Calculated properties

VHfGe (P4/nmm, tetragonal)
functional: r2SCAN
field gradient Vzz (Hf): -8.82 ×10²¹ V/m²
field gradient's asymmetry (Hf): 0.00
quadrupole coupling size (Hf): 718 MHz
highest NQR line (Hf): 154 MHz
field gradient Vzz (V): 0.44 ×10²¹ V/m²
field gradient's asymmetry (V): 0.00

ZrHfN2 (R-3m, rhombohedral)
functional: r2SCAN
unscreened plasma energy of free electrons: 7.88 eV
least unscreened plasma energy over polarisations: 7.17 eV
lowest plasmon: 3.37 eV
width of clear window above plasmon: 0.00 eV
plasmonic quality −ε1/ε2 at 633 nm: 6.7
sunlight absorbed by an opaque piece: 12 %

TaMn2 (P63/mmc)
functional: AM05
volume: 12.6 Å³ per atom
measured: volume = 13.26 Å³/atom (diffraction)

SrSb2Te4 (Cmcm)
functional: r2SCAN
net moment: 0.00 μB per atom

LaO3 (Cmcm, orthorhombic)
functional: r²SCAN+rVV10
largest atomic moment: 0.33 μB
magnetisation: 0.00 T
lead of parallel spins over the best other order: -1 meV per magnetic atom

Rb2CeAg2S4 (C2/m)
functional: r²SCAN+rVV10
energy of formation: -1.31 eV per atom

MgGeAs2O8 (C2/m, monoclinic), at the lattice parameters of MgGeP2O8
functional: HSE06+BSE
binding energy of the lowest direct exciton: 0.581 eV
energy of the lowest bright exciton: 3.834 eV
refractive index at 589 nm with excitons: 1.853

Zn4SSeTe2 (P-42m)
functional: r2SCAN
density: 5.276 g/cm³
mean distance to the nearest neighbour: 2.460 Å
lattice constant a: 5.836 Å
lattice constant c: 5.802 Å
mean distance from the Zn site to its 4 nearest neighbours: 2.525 Å

MoSc2O6 (P4_2/mnm, tetragonal)
functional: r2SCAN
distance to the next valence band: 0.23 eV

rutile GeO2 (P4_2/mnm, tetragonal), V_{O}-mediated F_{O} diffusion, q=+1
functional: HSE06
migration barrier (in all three dimensions): 3.77 eV
top of the highest hop in which the guest moves: 3.68 eV

In3AlRh2Cu2Fe4Hf4 (Fmm2, orthorhombic), +1% biaxial strain in (001), no Poisson relaxation
functional: r2SCAN
density of states within about 0.4 eV of the Fermi level: 0.668 states/eV per atom
spin polarisation near the Fermi level: -11.99 %

Ir2HfSc3 (Pmc2_1, orthorhombic)
functional: r2SCAN
field gradient Vzz (Hf): -4.56 ×10²¹ V/m²
quadrupole coupling size (Hf): 372 MHz
highest NQR line (Hf): 79.1 MHz

LaCuS2 (P21/c), Co on Cu's site, in the growth that favours it most
functional: r²SCAN with HSE06 band edges
formation energy with Fermi level in mid gap: 0.52 eV

Mg6Ca5Sr (Cmmm, orthorhombic)
functional: r2SCAN
colour CIELAB (L*): 81
colour CIELAB (a*): -2
colour CIELAB (b*): -1
colour CIELAB (C*): 2

GaSc4GeN (Cmcm, orthorhombic)
functional: r2SCAN
permittivity at 633 nm (ε1): 1.2
permittivity at 633 nm (ε2): 15

W (Fm-3m, cubic)
functional: PET-OMat-S (machine-learned potential)
remark: doubtful: the cell is unstable against strain in DFT
elastic constant C11: 74.42 GPa
elastic constant C12: 373.5 GPa
elastic constant C44: -64.74 GPa

BeNa2O2 (Ibam, orthorhombic), ion: Na, by: vacancy, directions: 1
functional: r²SCAN (on a learned potential's structures, which DFT didn't relax again where its forces were small, with any size correction from that potential's own relaxations)
migration barrier for Na by vacancies along the easiest path: 0.01 eV

SnRaO3 (Pm-3m, cubic)
functional: r²SCAN shifted to the HSE06 gap
direct absorption at 589 nm: 0.00 per μm
efficiency of an ideal solar cell 0.5 μm thick by direct absorption: 15.6 %

PdPtAgTa (I-4m2, tetragonal), at the lattice parameters of TaRhPtPd
functional: PBEsol
resistivity times mean free path, ρλ (in the basal plane): 8.986 10⁻¹⁶ Ω m²
resistivity times mean free path, ρλ (along c): 20.30 10⁻¹⁶ Ω m²

GeSb3Te6 (P2_1/m, monoclinic), (20-3) face
functional: r²SCAN+rVV10
surface energy: 0.23 J/m²

Pd2Sr2Ge3 (Cmcm, orthorhombic)
functional: r2SCAN
mean Bader basin volume (Sr): 18.1 Å³
mean Bader basin volume (Pd): 21.4 Å³
mean Bader basin volume (Ge): 23.8 Å³

Ru3Cu2O8 (C2/m, monoclinic), (310) face, outermost layer O, subsurface RuO
functional: r2SCAN
moment within spheres of topmost atoms (Ru): 0.33 μB
moment within spheres of topmost atoms (Cu): 0.04 μB

TaMgLu2O5N (P2_1, monoclinic)
functional: DD-r²SCANH with spin-orbit coupling
calculated band gap: 5.47 eV

TiTa3Ga2C2 (P3m1)
functional: r2SCAN
interband ε2 (0.5 eV): 53
interband ε2 (0.75 eV): 28
interband ε2 (1 eV): 25
interband ε2 (1.25 eV): 28
interband ε2 (1.5 eV): 22
interband ε2 (2 eV): 17

VLaSrO4 (I4mm, tetragonal)
functional: HSE06
sizes of the largest moments within atomic spheres (V): 1.44 μB

FeCo(110)/SrRuO3(100) junction
functional: r²SCAN+rVV10
work of separation: 2.59 J/m²
shortest distance across: 1.91 Å
contact potential: 0.14 eV

RbGeF5 (P4/mmm, tetragonal)
functional: r2SCAN
electrons per atom (filled shells, F 2p): 5.6
band centre from the valence band top (filled shells, F 2p): -1.82 eV

SnCrAlO6 (P4_2nm, tetragonal)
functional: r²SCAN+U
bulk over shear modulus: 1.91
longitudinal sound speed: 8.37 km/s
transverse sound speed: 4.65 km/s
mean sound speed: 5.18 km/s
Debye temperature: 715 K
minimum lattice thermal conductivity: 2.1 W/(m K)

Sr5As2P6 (C2/m, monoclinic)
functional: r²SCAN+rVV10
gap slope with pressure: 63.7 meV/GPa
calculated gap slope with log volume: -3.15 eV
calculated least direct gap slope with log volume: 1.24 eV
hydrostatic bulk modulus: 49.4 GPa

MnLi4Si2S7 (Cc, monoclinic)
functional: r2SCAN
net moment: 0.00 μB per atom

FeK3F6 (Fm-3m, cubic)
functional: r²SCAN+U
electron density of states mass: 48 m_e
effective density of conduction states at 300 K: 8.3e+21 per cm³
distance to the next conduction band of its spin: 0.00 eV
hole density of states mass: 39 m_e
effective density of valence states at 300 K: 6e+21 per cm³
distance to the next valence band of its spin: 0.00 eV

SnMnAg2Te4 (I-42m, tetragonal)
functional: r²SCAN+rVV10 shifted to the HSE06 gap
calculated onset above band gap: 0.04 eV
onset of direct absorption at 10 per μm: 1.51 eV
direct absorption at 589 nm: 14 per μm
efficiency of an ideal solar cell 0.5 μm thick by direct absorption: 24.5 %